Calculated properties

hybrid DFT (HSE06) run on boron monosulfide (BS) (R-3m) finished: calculated least direct gap = 3.99 eV
hybrid DFT (HSE06) run on Ba4FeTaO8 (Cmmm) finished: calculated least direct gap = 3.22 eV
hybrid DFT (HSE06) run on RbTbCdBr6 (P-31c) (remark: 4f levels left out) finished: calculated least direct gap = 4.66 eV
hybrid DFT (HSE06) run on β-gadolinium molybdate (P-42_1m) finished: calculated least direct gap = 5.10 eV, calculated band gap with spin-orbit coupling = 5.08 eV
hybrid DFT (HSE06) run on C8H14MgN4O8 (P21/c) finished: calculated least direct gap = 5.06 eV, calculated band gap with spin-orbit coupling = 5.00 eV
hybrid DFT (HSE06) run on Ra3Ge2Si2Se (Pnma) finished: calculated least direct gap = 1.86 eV, calculated band gap with spin-orbit coupling = 1.83 eV
hybrid DFT (HSE06) run on KEuVSe4 (P2_1/m) finished: calculated least direct gap = 1.10 eV
HSE06+D3 run on KEuSiS4 (P2_1) finished: calculated least direct gap = 1.13 eV; vs observed: band gap = 1.72 eV
hybrid DFT (HSE06) run on BiInS3 (P2_1/m) finished: calculated least direct gap = 2.15 eV; vs observed: BiInS3 (Pnma): band gap = 1.3 eV (film, 500 nm, optical absorption)
hybrid DFT (HSE06) run on lithium pyrophosphate (Li4P2O7) (P-1) finished: calculated least direct gap = 7.72 eV, calculated band gap with spin-orbit coupling = 7.69 eV
hybrid DFT (HSE06) run on ordered MgSiAs1.5P0.5 (C2) finished: calculated least direct gap = 1.84 eV, calculated band gap with spin-orbit coupling = 1.80 eV, density = 3.29 g/cm³, energy above competing phases = 3 meV/atom
GW (G₀W₀@r²SCAN) run on BaCaMgAsP (Cmc2_1) finished: calculated least direct gap = 1.90 eV, quasiparticle weight at valence top = 0.76, quasiparticle weight at conduction bottom = 0.78, calculated band gap with spin-orbit coupling = 1.69 eV, calculated least direct gap with spin-orbit coupling = 1.90 eV